Calculated properties

ScAl2N3 [Imm2] by HSE06+BSE → index of refraction at 589 nm (excitons included) 2.358
monoclinic Ti8ZnBi2 [C2/m, monoclinic] by r²SCAN → magnetization M 0.0 μ_B/atom
orthorhombic YMg6Ag6 [Immm, orthorhombic] by r²SCAN → imaginary part of the dielectric constant due to interband transitions at 3 eV 6.7, imaginary part of the dielectric constant due to interband transitions at 5 eV 3.8
tetragonal HfTiCu [P4/nmm, tetragonal] by the Boltzmann equation for a metal (r2SCAN, scaled by Ziman's formula, with PBEsol's spin-orbit correction) → phonon-limited resistivity at 77 K from the Ziman formula (r2SCAN, including any spin-orbit correction) 6.54 micro-ohm cm
orthorhombic Ba2CrS4 [Pnma, orthorhombic] by HSE06 → theoretical energy gap 1.4 eV
trigonal Ba2CaTe3 [P-3m1, trigonal], K_Ba center, Δμ at the growth limit of lowest defect ΔHf by r2SCAN+rVV10 with HSE06 band edges (remark: further charges may be stable) → defect formation energy of the +1 charge state for EF at the valence band edge 1.20 eV, defect formation energy of the 0 charge state for EF at the valence band edge 0.73 eV, defect formation energy of the -1 charge state for EF at the valence band edge 0.94 eV
tetragonal CaB2C2 [I4/mcm, tetragonal] by r²SCAN → theoretical smallest valence-to-conduction band separation at the same k-point 1.03 eV
trigonal DyNi2O6 [P-31m, trigonal] by GGA-PBEsol (remark: doubtful) → theoretical energy gap 0.0 eV
monoclinic Cu2O [P2_1/m, monoclinic] by r²SCAN → Cu 3d projected DOS at the Fermi level (states/eV per Cu atom) 0.012, O 2p projected DOS at the Fermi level (states/eV per O atom) 0.009
La3MoO7 [Pmn21] by r2SCAN+U → electron effective mass m* 5.20 m_0
rhombohedral KNdS2 [R-3m, rhombohedral] by GW (G₀W₀@r2SCAN) (remark: 4f levels left out) → theoretical energy gap 3.9 eV
monoclinic ordered GaAs0.2Sb0.8 [Cm, monoclinic], lattice parameters set to In5AsSb4 values by HISS+SOC (remark: doubtful: the gap is so narrow that the bands may be crossed or inverted) → theoretical smallest valence-to-conduction band gap at the same k-point 0.038 eV [experimental value: unstrained GaAs0.2Sb0.8 (alloy, F-43m): band gap = 0.68 eV (polycrystal, 300 K, optical)]
orthorhombic Ba2Rh5As4 [Fmmm, orthorhombic] by r²SCAN → formation enthalpy -0.8 eV atom⁻¹
tetragonal Nb3WFe2 [P4/mmm, tetragonal], without spin polarization by r²SCAN → DOS within ~0.4 eV of EF 0.996 states/eV per atom, ΔE relative to the FM-initialized calculation 381.7 meV per Fe atom
monoclinic RaTi2O5(001) [C2, monoclinic] by r²SCAN → surface formation energy 0.9 J/m2
tetragonal CaGaN [P4/nmm, tetragonal] by r²SCAN → real part ε1 of the complex permittivity for 633 nm light 1.6, optical dielectric constant (imaginary part, 633 nm) 4.1
HfPd4Zn2Ga [P4/mmm] by r²SCAN → unscreened Drude plasma energy 5.68 eV, minimum unscreened ħω_p over polarizations 4.40 eV, energy of the lowest plasmon mode 13.06 eV, αs (opaque sample) 41 %, luminous transmittance T_lum for a 10 nm thin film 35 %, hyperbolic window width 0.00 eV
rhombohedral ZrNb3C4 [R-3m, rhombohedral] by GGA-PBEsol → electron-phonon-coupling-weighted log-average phonon energy 30.8 meV, London penetration depth λL in the clean limit 46 nm, superconducting coherence length in the clean limit 54 nm, Fermi-surface variation of the superconducting energy gap Δ 32 %, electron–phonon coupling constant times mean square phonon energy 1331 meV²
NaMnCl4 [C2/c] by r2SCAN+U+rVV10 → electron effective mass m* 6.00 m_0
orthorhombic Li2CdSiO4(110) [Pmn2_1, orthorhombic], Cd termination above O by r²SCAN → surface formation energy 0.8 J/m2
orthorhombic Sb2Se3 by r2SCAN+rVV10 → atomic volume 28 Å^3/atom [experimental value: volume = 26.92 Å³/atom (diffraction)]
Al3Si2O7(OH)3 [P-1] by r²SCAN → average Bader charge of Al 2.60 e, average Bader charge of H 0.64 e, average Bader charge of Si 3.33 e, average Bader charge of O -1.64 e
Y2MgZn6 [P-3m1] by r²SCAN → Y 4d projected DOS at the Fermi level (states/eV per Y atom) 1.53, Zn 3d projected DOS at the Fermi level (states/eV per Zn atom) 0.011
monoclinic Ta3Si5Ge [C2, monoclinic] by GGA-PBEsol → formation enthalpy -0.5 eV atom⁻¹